DFT results

[HSE] rock salt barium oxide: calculated Eg^dir = 3.30 eV, theoretical density = 6.02 g/cm³ [measured: smallest direct gap = 3.98 eV (NaCl type, single crystal, 2 K, direct gap at X point), density = 6.02 g/cm³ (halite type)]
[HSE] Ac4Te5S (space group P21/m): calculated Eg^dir = 1.05 eV
[HSE] MgGeF6 (space group R-3): calculated Eg^dir = 8.73 eV
[HSE] RbCuTeS3 (space group P21/m): calculated Eg^dir = 2.15 eV [measured: RbCuTeS3 (P21/c): band gap = 1.95 eV]
[HSE] LiZnO (space group R-3m): calculated Eg^dir = 2.05 eV
[HSE] MoO2Cl2 (space group Cc): calculated Eg^dir = 3.24 eV
[HSE] AuGaO2 (space group R-3m): calculated Eg^dir = 2.93 eV
[HSE] Li2Hg3S4 (space group Cm): calculated Eg^dir = 1.84 eV
[HSE] Na5VS4Cl2 (space group Amm2): calculated Eg^dir = 2.44 eV
[HSE] RaBeO2 (space group Cmce): calculated Eg^dir = 5.41 eV
[HSEsol] Li4AgI5 (space group R3m): calculated Eg^dir = 3.63 eV, theoretical density = 3.96 g/cm³, formation energy with respect to competing phases = 1 meV per atom
[HSE] RbThSbSe (space group R3m): calculated Eg^dir = 1.67 eV